{"compound": "zinc-blende GaAs", "space_group": "F-43m", "system": "-1.2% uniaxial strain along [110]", "method": "GGA-PBEsol", "atomic volume [Å³ per atom]": 22.6, "lab value": "unstrained GaAs (F-43m): volume 22.59 Å³/atom (diffraction)"}
{"compound": "TaSeS", "space_group": "P63/mmc", "method": "r²SCAN", "atomic volume [Å³ per atom]": 21.2}